crystal; space group; case; theory; remark; maximum zone-center phonon frequency (no LO-TO splitting) [cm⁻¹]; expt.
WHfN2; P-6m2; -; PBEsol; without LO-TO splitting; 601; -
wurtzite zinc(II) sulfide; P63mc; from an initial WZ structure; PET-OMAD-S (machine-learned potential); without LO-TO splitting; 337; ZnS (F-43m): highest zone-centre phonon 277 cm⁻¹ (Raman scattering at room temperature)
NiCuAl2; P4/mmm; -; PBEsol; without LO-TO splitting; 360; -
WTaNb2C4; P4/mmm; -; MACE-MPA-0 (machine-learned potential); without LO-TO splitting; 516; -
CsCl-type TiRu; -; -; PBEsol; without LO-TO splitting; 232; -
AlB2N3; I-4m2; under biaxial strain of -1% in the (100) plane; PBEsol; without LO-TO splitting; 1120; -
LuVS4; I41/amd; -; PET-OMat-S+D3(BJ) (machine-learned potential); without LO-TO splitting; 514; -
WNbMo2; Fm-3m; -; r2SCAN; without LO-TO splitting; 251; -
Janus SnSSe; -; ε_biax = +3% in the (0001) plane, all other strains zero; SevenNet-l3i5+D3(BJ) (machine-learned potential); without LO-TO splitting; 284; -
LiYS2; R-3m; -; r2SCAN; without LO-TO splitting; 312; -
RhAl3; Pm-3m; -; LDA; without LO-TO splitting; 370; -
CsAu3Se2; P-3m1; under biaxial strain of -0.75% in the (10-10) plane; r2SCAN; without LO-TO splitting; 239; -